α-tin monosulfide by r2SCAN => DOS effective mass of electrons m$_{de}$ 0.43 mₑ, smallest principal value of the conduction-band effective mass tensor 0.16 mₑ, largest principal value of the conduction-band effective mass tensor 0.44 mₑ, CB to CB+1 separation ΔE at the CBM k-point 0.88 eV, hole density-of-states effective mass 0.81 mₑ, hole effective mass in the lightest direction 0.21 mₑ [experiment: electron mass = 0.45 m_e (orthorhombic, density-of-states), hole mass = 0.95 m_e (orthorhombic, density-of-states)]
silicon disulfide (I$\bar{4}$2d, no. 122) by rev-vdW-DF2 => formation energy per atom -0.57 eV/atom [experiment: SiS2 (Ibam): formation enthalpy = -250 kJ/mol (298 K, thermochemical tables)]
InGaAlAs$_3$ (P3m1, no. 156), uniaxial [11$\bar{2}$0] strain of +1.5% by PBE+D3(BJ) (remark: doubtful: so small a gap may close between the k-points) => calculated energy band gap 0.07 eV
CuTe$_2$I (P2$_1$/c, no. 14) by HSE06 => calculated energy band gap 1.46 eV [experiment: optical gap = 1.2 eV (single crystal, 298 K, spectral reflectance)]
KLiTe (P4/nmm, no. 129) by PBE => volume per atom 30.4 A^3/atom [experiment: volume = 30.12 Å³/atom (diffraction)]
3C-gallium phosphide, P = 1.5 GPa by GW (G0W0@PBEsol) => calculated lowest direct bandgap 2.896 eV [experiment: GaP (zincblende, F-43m) at ambient pressure: smallest direct gap = 2.89 eV (0 K)]
Al2BP3 (Imm2) by PET-OMAD-S (machine-learned potential) => longitudinal sound velocity v$_l$ (polycrystalline) 8.309 km s⁻¹, transverse wave speed c$_T$ in a polycrystalline solid 4.724 km s⁻¹, Θ$_D$ (elastic) 606.4 K
Co$_3$SiP$_5$ (Pmn2$_1$, no. 31) by HSE06 => calculated energy band gap 0.00 eV
Sr2BN2(N3) (C2/m) by HSE06, of the electrons alone, at long wavelengths => double refraction 0.382, refractive index 1.730
PtCu3 (Pm-3m) by PBE (remark: doubtful) => electronic DOS in a window of about ±0.2 eV centered on the Fermi energy 0.463 states/eV per atom, Fermi velocity averaged over the Fermi surface 5.173 10⁵ m/s
Ag$_4$Ni$_3$MnO$_8$ (R$\bar{3}$m, no. 166) by r2SCAN => magnetization M 0.44 μB per atom
TiTaC2 (P4/mmm) by PBEsol => resistivity–mean free path product in the basal plane 9.307 10⁻¹⁶ Ω m², ρλ figure of merit for c-axis transport 9.368 10⁻¹⁶ Ω m²